Calculations on the (100) surface of Ca2GeO4 (Pnma) with r²SCAN yield a surface semilocal electron affinity of 0.55 eV and a surface semilocal ionisation energy of 4.88 eV.
Calculations on the P2_12_12_1 barium germanate (001)/Fd-3m silicon (110) heterointerface with r²SCAN+rVV10 with HSE06 band edges yield a valence offset (film less substrate) of -4.31 eV and a conduction offset (film less substrate) of 0.08 eV.
Calculations on ScPtAl4 (Cmcm) with r²SCAN yield a states at the Fermi level per eV per atom of its element (Sc 3d) of 0.63, a states at the Fermi level per eV per atom of its element (Pt 5d) of 0.11 and a states at the Fermi level per eV per atom of its element (Al 3p) of 0.18.
With r²SCAN, we obtain for LiCu2AsSe4 (I-42m) a quadrupole coupling size (Cu) of 3.14 MHz, a highest NQR line (Cu) of 1.57 MHz, a field gradient Vzz (As) of 1.36 ×10²¹ V/m², a field gradient's asymmetry (As) of 0.00, a quadrupole coupling size (As) of 10.2 MHz and a highest NQR line (As) of 5.10 MHz.
Calculations on YInV2O8 (I-4m2) with r²SCAN yield an electrons per atom (filled shells, Y 4d) of 1.1, a band centre from the valence band top (filled shells, Y 4d) of -2.59 eV, an electrons per atom (filled shells, In 5s) of 0.5, a band centre from the valence band top (filled shells, In 5s) of -5.25 eV, an electrons per atom (filled shells, In 5p) of 0.6 and a band centre from the valence band top (filled shells, In 5p) of -3.59 eV.
Calculations on Zr2Fe3Ni(11-23) (R-3m) with r²SCAN yield a work function of 3.87 eV.
Calculations on NH4Fe(HCO2)Cl2 (C2/c) with r²SCAN+U+rVV10 yield a volume of 11.8 Å³/atom. Measurements on it find a volume of 12.06 Å³/atom (90 K, diffraction).
Calculations on NaNbS2 (P6_3/mmc) with r²SCAN+SOC (remark: The undoped crystal's own electrons and holes change the coefficient by 10 μV/K or more up to 10¹⁹ per cm³ at 900 K, and the second set's often at heavier doping and lower temperature too. Those values hang on the gap, and on giving electrons and holes the same relaxation time. r2SCAN usually makes a gap too narrow. HSE06 gives these bands a gap of 1.12 eV) yield a undoped carriers of each sign (600 K) of 4.6e+16 per cm³ and a undoped carriers of each sign (900 K) of 1.2e+18 per cm³.
Calculations on C11H14N4 (P-1) with r²SCAN+rVV10 shifted to the HSE06 gap yield a refractive index at long wavelengths of 1.76, an electronic permittivity of 3.08, a refractive index at 589 nm of 1.80, a birefringence at long wavelengths of 0.213, a birefringence at 589 nm of 0.241 and a Abbe number of 26.
Calculations on Mg2HF3 (Amm2) with HSE yield a computed band gap of 7.29 eV.
With r²SCAN, we obtain for La5Rh2Pt2 (Cmce) a mean Bader charge (La) of 1.33 e, a mean Bader charge (Rh) of -1.57 e and a mean Bader charge (Pt) of -1.76 e.
Calculations on Na2SiP2 (Ibam) with MACE-MPA-0 (machine-learned potential) yield a lowest optical phonon at the zone centre (negative if imaginary) of 46.67 cm⁻¹.
Calculations on NaNd2OsO6 (P2_1/c) (300 K) with r²SCAN yield a lattice thermal conductivity within one 100 nm grain (a) of 2.2 W/(m K), a lattice thermal conductivity within one 100 nm grain (b) of 2.5 W/(m K) and a lattice thermal conductivity within one 100 nm grain (c) of 2.0 W/(m K).
Calculations on Sr2NiIr2 (Immm) with r²SCAN yield an interband ε2 (3 eV) of 10 and an interband ε2 (5 eV) of 6.5.
Calculations on holes in Ag2MgSnTe4 (I-4) with HSE06+SOC yield a highest power factor over relaxation time (300 K) of 5.6 ×10¹⁰ W/(m K² s), a highest power factor over relaxation time (600 K) of 17 ×10¹⁰ W/(m K² s) and a highest power factor over relaxation time (900 K) of 32 ×10¹⁰ W/(m K² s).
Calculations on p-type conduction in Ag3ZrF7 (Cm) with r²SCAN+SOC (remark: The holes are so heavy that they may hop rather than move in bands, which the calculation assumes) yield a highest power factor over relaxation time (300 K) of 7.5 ×10¹⁰ W/(m K² s), a highest power factor over relaxation time (600 K) of 6.3 ×10¹⁰ W/(m K² s) and a highest power factor over relaxation time (900 K) of 5.3 ×10¹⁰ W/(m K² s).
With r²SCAN+rVV10 with HSE06 band edges, we obtain for the As vacancy (VAs) in In3AsP2 (Cc) (remark: further charges may be stable) a transition level above valence band (+1/-1) of 0.69 eV and a transition level below conduction band (+1/-1) of 0.38 eV.
With r²SCAN+rVV10, we obtain for C12H11Br2CuN3 (P2_1) an effective density of valence states at 300 K of 1.4e+20 per cm³, a distance to the next valence band of its spin of 0.03 eV and a distance to the valence top of the other spin of 0.02 eV.
Calculations on Zr4RhCu (Cmmm) with GGA-PBEsol yield a volume of 18.7 Å³/atom.
With r²SCAN, we obtain for Ba2Zn2AsSbF2 (P4mm) a lattice constant a of 4.336 Å, a lattice constant c of 9.710 Å, a density of 5.824 g/cm³, a mean distance to the nearest neighbour of 2.642 Å, a shortest distance from F to its first shell of neighbours of 2.635 Å and a longest distance from F to its first shell of neighbours of 2.654 Å.
With r²SCAN+U shifted to the HSE06 gap, we obtain for ZnMnIrO6 (P-31c) a refractive index at long wavelengths of 3.07, an electronic permittivity of 9.43, a refractive index at 589 nm of 3.81, a birefringence at long wavelengths of 0.426, a birefringence at 589 nm of 1.170 and an onset of direct absorption at 1 per μm of 1.72 eV.
With r²SCAN, we obtain for FeNi9Cu2 (P4/mmm) a site moments (Fe) of 3.14 μB.
With r²SCAN+rVV10 with HSE06 band edges, we obtain for a substitutional Ba impurity at the K site (BaK) in Rb2K2OI2 (I4/mmm) (remark: further charges may be stable) a transition level above valence band (+1/0) of 2.30 eV and a transition level below conduction band (+1/0) of 0.14 eV.
With HISS, we obtain for InCdVBr6 (P312) a computed band gap of 0.00 eV.